Cu2Al2TeS3 [C2, #5]
functional: r2SCAN
vibrational entropy (50 K): 26.4 J/(mol K)
vibrational entropy (100 K): 78.4 J/(mol K)
vibrational entropy (200 K): 168.8 J/(mol K)
vibrational entropy (298 K): 236.0 J/(mol K)
vibrational entropy (600 K): 367.2 J/(mol K)
vibrational entropy (1000 K): 467.2 J/(mol K)

cristobalite-type BPO4, element: B
functional: r²SCAN, harmonic, at constant volume
harmonic heat capacity at 298 K by r2SCAN: 76.8 J/(mol K)

Ba2Pd4AgBi3 [P-4m2, #115]
functional: r²SCAN+rVV10
energy above hull: 10 meV/atom
cohesive energy: 3.93 eV/atom
states at Fermi level: 0.48 per eV per atom
unenhanced Sommerfeld coefficient: 11.2 mJ/(mol K²)
density: 9.53 g/cm³
formation energy with spin-orbit coupling: -0.593 eV/atom

Mg2InGa4 [P1]
functional: r2SCAN
energy above hull: 94 meV/atom
cohesive energy: 2.49 eV/atom
states at Fermi level: 0.29 per eV per atom
unenhanced Sommerfeld coefficient: 4.76 mJ/(mol K²)
density: 5.20 g/cm³

Ho5Co4Si14 [P21/c]
functional: r2SCAN
energy above hull: 0.0 meV/atom
states at Fermi level: 0.29 per eV per atom
unenhanced Sommerfeld coefficient: 15.9 mJ/(mol K²)
density: 6.59 g/cm³
net moment without 4f moments: 1.38 μB per formula unit

CaSn2Sb2 [Cmcm]
functional: r²SCAN+rVV10
energy above hull: 135 meV/atom
cohesive energy: 3.28 eV/atom
states at Fermi level: 0.32 per eV per atom
unenhanced Sommerfeld coefficient: 3.70 mJ/(mol K²)
density: 6.16 g/cm³
formation energy with spin-orbit coupling: -0.329 eV/atom

Cu2O [Pn-3m], element: Cu
functional: harmonic phonons in HSE06 (as a correction to r²SCAN's)
ratio of the lowest phonon gap's upper edge to its lower (1 if there is no gap) by HSE06: 1.45
zero-point energy by HSE06: 50.4 meV per atom
vibrational entropy at 298 K by HSE06: 90.9 J/(mol K)
harmonic heat capacity at 298 K by HSE06: 61.8 J/(mol K)
mean frequency of Cu's vibrations by HSE06: 151 cm⁻¹
mean force constant of Cu by HSE06: 156 N/m
lab value: standard entropy = 92.9 J/(mol K) (cubic, 298 K), heat capacity = 63.6 J/(mol K) (298.15 K, evaluated compilation)

V6Cr5Ge [Immm, #71]
functional: r2SCAN
energy above hull: 71 meV/atom
cohesive energy: 4.18 eV/atom
states at Fermi level: 0.75 per eV per atom
unenhanced Sommerfeld coefficient: 21.1 mJ/(mol K²)
density: 6.87 g/cm³

SrZrWO6 [P-31c]
functional: r2SCAN
isochoric heat capacity (50 K): 36.9 J/(mol K)
isochoric heat capacity (100 K): 78.3 J/(mol K)
isochoric heat capacity (200 K): 136.8 J/(mol K)
isochoric heat capacity (298 K): 171.0 J/(mol K)
isochoric heat capacity (600 K): 207.9 J/(mol K)
isochoric heat capacity (1000 K): 217.8 J/(mol K)

Li4Hg4In3 [P2/m, #10]
functional: r2SCAN
energy above hull: 11 meV/atom
cohesive energy: 1.69 eV/atom
states at Fermi level: 0.32 per eV per atom
unenhanced Sommerfeld coefficient: 8.2 mJ/(mol K²)
density: 8.57 g/cm³
formation energy with spin-orbit coupling: -0.320 eV/atom

Ba2MgAu6Al [R-3m, #166]
functional: r2SCAN
energy above hull: 83 meV/atom
cohesive energy: 3.63 eV/atom
states at Fermi level: 0.40 per eV per atom
unenhanced Sommerfeld coefficient: 9.5 mJ/(mol K²)
density: 9.97 g/cm³
formation energy with spin-orbit coupling: -0.636 eV/atom

HfZrMnSi2 [C2/m, #12]
functional: r2SCAN
energy above hull: 44 meV/atom
cohesive energy: 5.71 eV/atom
states at Fermi level: 0.44 per eV per atom
unenhanced Sommerfeld coefficient: 5.25 mJ/(mol K²)
density: 7.68 g/cm³
formation energy with spin-orbit coupling: -0.783 eV/atom